[DFT-HSE06] Zn2Pt2SnO8 (Pm): calculated Eg^dir = 2.42 eV
[DFT-HSE06] C20H18Br2O4 (P-1): calculated Eg^dir = 3.79 eV, calculated Eg^SOC = 3.65 eV
[DFT-HSE06] 2H-CrSe2: calculated Eg^dir = 0.67 eV; vs lab value: CrSe2 (1H (trigonal prismatic) monolayer, P63/mmc): band gap 0.75 eV (monolayer, film, nanostructure, scanning tunneling spectroscopy)
[DFT-HSE06] Sn3TeS8 (R-3m): calculated Eg^dir = 1.89 eV, calculated Eg^SOC = 0.97 eV, calculated direct band gap with SOC = 1.86 eV
[DFT-HSE06] NdSeCl (Pnma) (remark: 4f levels left out): calculated Eg^dir = 3.19 eV
[DFT-HSE06] CsRbAgAs (P21/m): calculated Eg^dir = 1.69 eV, calculated Eg^SOC = 1.68 eV
[r2SCAN+rVV10] K4SrP2S8 (Ibam): calculated Eg^dir = 3.35 eV
[DFT-HSE06] Ba4LuSbO8 (Cmmm): calculated Eg^dir = 4.85 eV, calculated Eg^SOC = 4.60 eV, calculated direct band gap with SOC = 4.82 eV
[DFT-HSE06] SrCd2Cl6 (P-31m): calculated Eg^dir = 5.52 eV
[DFT-r2SCAN] GaAlO3 (R-3): calculated Eg^dir = 5.13 eV; vs lab value: GaAlO3 (alloy, R-3c): band gap 6.45 eV (film, XPS energy-loss onset)
[DFT-HSE06] Eu2GaO3F (P4/nmm): calculated Eg^dir = 1.42 eV
[GW (G0W0 from r2SCAN)] Cd2Sn2AsP3 (C2): calculated Eg^dir = 0.93 eV, quasiparticle weight at the valence band maximum = 0.75, quasiparticle residue at the bottom of the conduction band = 0.76, calculated Eg^SOC = 0.91 eV, calculated direct band gap with SOC = 0.91 eV
[DFT-HSE06] In6IrO12 (R-3): calculated Eg^dir = 1.91 eV
[DFT-HSE06] Cs2FeTiS4 (Fddd): calculated Eg^dir = 2.28 eV
[r2SCAN+rVV10] Y2CoSe4 (Fd-3m): calculated Eg^dir = 1.13 eV
[DFT-HSE06] KOsCl2F6 (Pmmn): calculated Eg^dir = 3.70 eV
[DFT-HSE06] Ba2OsO5(OH) (Cm): calculated Eg^dir = 1.49 eV
[DFT-HSE06] Tl2NdSmS4 (P2/m) (remark: 4f levels left out): calculated Eg^dir = 2.25 eV, calculated Eg^SOC = 2.12 eV, calculated direct band gap with SOC = 2.23 eV
[DFT-HSE06] LaDy3S6 (P21/m) (remark: 4f levels left out): calculated Eg^dir = 1.83 eV
[DFT-HSE06] BeCrSnF6 (P1): calculated Eg^dir = 4.05 eV, calculated Eg^SOC = 3.94 eV
[DFT-HSE06] In2Se3 (Cm): calculated Eg^dir = 1.60 eV, calculated Eg^SOC = 1.20 eV; vs lab value: In2Se3 (phase not stated): smallest direct gap 1.42 eV (direct); In2Se3 (α): band gap 1.2 eV
[DFT-HSE06] SiC (P-6m2): calculated Eg^dir = 2.91 eV; vs lab value: SiC (cubic, F-43m): smallest direct gap 6.0 eV (300 K)
[DFT-HSE06] AgAlP2S6 (P-31c): calculated Eg^dir = 3.04 eV
[DFT-HSE06] C10H12O4 (P21): calculated Eg^dir = 6.93 eV, calculated Eg^SOC = 6.91 eV
[DFT-HSE06] LiTa3O8 (C2/c): calculated Eg^dir = 5.09 eV